Simulation summary

| crystal | space group | expt. | functional | heat of formation [eV per atom] |
|---|---|---|---|---|
| L12 TiPd3 | Pm-3m, no. 221 | TiPd3 (P63/mmc): formation enthalpy = -0.674 eV per atom | RPA@r²SCAN | -0.7 |
| Cu2ScTe3 | C2/m, no. 12 | - | r²SCAN+rVV10 | -0.6 |
| BaLaNO | R3m, no. 160 | - | hybrid DFT (HSE06) | -1.9 |
| WSn3S4Se4 | R3m, no. 160 | - | DFT (r2SCAN) | -0.4 |
| V2Fe2PtNi3 | I4mm | - | DFT (r2SCAN) | -0.2 |
| CsGaSe2 | C2/c | - | r²SCAN+SOC | -1.2 |
| Ba2InTiO6 | Fm-3m, no. 225 | - | DFT (r2SCAN) | -2.7 |
| LaZnAl2Si | I4mm, no. 107 | - | DFT (PBEsol) | -0.5 |